First-principles data

At the r2SCAN meta-GGA level, PrNiP (space group P6_3/mmc) shows an unscreened intraband plasma energy of 3.07 eV, a lowest of the three principal unscreened plasma energies of 1.84 eV, a lowest-energy plasmon of 15.82 eV, an α_s (opaque sample) of 54 %, a luminous transmittance T_lum for a 10 nm thin film of 44 % and a width of the photon-energy range with hyperbolic dispersion of 0.00 eV.
According to r2SCAN+rVV10, K2SeI6 (space group I4/m) has an E_hull of 25 meV/atom, a cohesive energy of 2.22 eV atom⁻¹, a D_calc of 4.39 g/cc and a SOC-corrected formation energy of -0.740 eV atom⁻¹.
According to r2SCAN+rVV10, the cubic silicon(111)/trigonal lanthanum oxide (0001) interface, coincidence cell 2 has a shortest distance across the interface of 1.69 Å.
According to r2SCAN meta-GGA, the (100) surface of ZrCuSiAs-type LaMnAsO (space group P4/nmm) (ending in LaMnAsO over LaMnAsO, from the bulk band edges) has a VBM depth below vacuum of 3.64 eV.
At the r2SCAN meta-GGA level, Sr3Cu2Si2 (space group C2/m) shows a 46 component of the elastic stiffness tensor in Voigt notation of -2.4 GPa.
In experiments on Mg2Pb (Fm-3m), the volume is 26.38 Å³/atom (293 K, diffraction). At the r2SCAN+D4 level, antifluorite magnesium plumbide shows a volume of 26.3 Å³/atom.
At the MACE-MPA-0 (machine-learned potential) level, ScAgSi (space group P-62m) shows a bulk elastic modulus of 99 GPa.
At the TASK level, Sc2VAsO8 (space group I-4) (uniaxial strain ε = -1% along [001]) (remark: doubtful: the differences between the cells may be largely numerical noise or rounding) shows a hole effective mass (harmonic mean over directions) of 2.624 m0.
At the r2SCAN+rVV10 with HSE06 band edges level, a CsCl-type HoMg(100)/rhombohedral zinc metastannate (11-20) stack (remark: this method failed a lab check: a barrier's change between two metals on one substrate; 4f levels left out) shows an n-type barrier height of -0.416 eV and a p-type barrier height of 3.56 eV.
At the r2SCAN+D4 level, Sr substituting for La in rhombohedral LaGaO3 (space group R-3c) (1 in 8) (remark: doubtful) shows a net spin magnetization integrated over the cell of 0.335 μ_B and a maximum spin magnetic moment on a single atom of 0.024 μ_B.
According to HSE06 hybrid DFT, dicesium neptunyl tetrachloride (space group I4/mmm) has a calculated bandgap of 3.55 eV.
At the r2SCAN meta-GGA level, ScNiC (space group P42/mmc) shows a lightness (L*) of 73, a colour parameter a* of 1, a b* of 1 and a metric chroma C*_ab of 2.
At the r2SCAN+rVV10 level, the face-centered cubic platinum(111)/monoclinic scandium disilicate (110) interface shows a shortest distance across the interface of 2.13 Å and an interface dipole potential step ΔV of 0.975 eV.
According to DFT (PBEsol), Rb2AsOF5 (space group I4mm) (ε_biax = -1% in the (110) plane) has a min. optical phonon freq. at Γ (imag. as negative) of 49.33 cm-1, an orientationally averaged electronic relative permittivity ε_r,∞ of 2.140 and a long-wavelength index of refraction (isotropic average) of 1.463.
According to HSE06 with spin-orbit coupling, LiTl2CuSiTe4 (space group Ima2) has an E_g,dir − E_g (HSE06+SOC) of 0.36 eV and a decrease in the HSE06 bandgap on including SOC of 0.17 eV.
At the r2SCAN meta-GGA level, Sr5Au4Ge (space group P4/mmm) shows an interband part of Im ε(ω) at a photon energy of 0.5 eV of 70, an interband part of Im ε(ω) at a photon energy of 0.75 eV of 21, an interband part of Im ε(ω) at a photon energy of 1 eV of 15, an interband part of Im ε(ω) at a photon energy of 1.25 eV of 13, an interband part of Im ε(ω) at a photon energy of 1.5 eV of 9.2 and an interband part of Im ε(ω) at a photon energy of 2 eV of 4.9.
At the r2SCAN meta-GGA level, Hf6CuC4 (space group Cmcm) shows a volume of 14.3 Å³/atom.
According to r2SCAN+rVV10, SrCuBi (space group P6_3/mmc) (remark: only rough, in a semimetal) has a plasma frequency anisotropy ω_p,mid/ω_p,max along the principal axes of 1.
According to r2SCAN+U, Ti4V2O9 (space group Cc) has an electron effective mass m* along a direction tilted 2° from the reciprocal axis a* of 9.0 m0, an electron mass 2° off the c-axis of 14 m0 and an electron effective mass along b of 14 m0.
According to r2SCAN+rVV10, La4SbAsTe2 (space group P2/m) has an interband part of Im ε(ω) at a photon energy of 0.5 eV of 10, an interband part of Im ε(ω) at a photon energy of 0.75 eV of 4.8, an interband part of Im ε(ω) at a photon energy of 1 eV of 1.9, an interband part of Im ε(ω) at a photon energy of 1.25 eV of 0.98, an interband part of Im ε(ω) at a photon energy of 1.5 eV of 0.92 and an interband part of Im ε(ω) at a photon energy of 2 eV of 3.8.
According to r2SCAN meta-GGA, K2AgBiF6 (space group P2_1/c) has a distance between the nearest bismuth and fluorine atoms of 2.26 Å, a distance between the nearest silver and fluorine atoms of 2.43 Å and a distance between the nearest potassium and fluorine atoms of 2.64 Å.
According to r2SCAN meta-GGA, LiBeBO3 (space group P-1) has a specific heat capacity at constant volume c_V (T = 298 K) of 1.12 kJ/(kg K).
At the r2SCAN meta-GGA level, Ag3Au4Ga2 (space group C2/m) shows a density of states at the Fermi level with spin-orbit coupling of 0.26 per eV per atom.
At the HISS level, In3BN3P (space group P3m1) shows a calculated bandgap of 0.68 eV.